Experimental results

composition	unit cell volume (measured) [Å³]
PBr5 (Pbcm, Z = 4, diffraction)	788
EuVO4 (zircon, I41/amd, Z = 4)	333
KCoF3 (Pm-3m, Z = 1)	67
Te (hexagonal A8, P3121, 3 atoms per cell)	102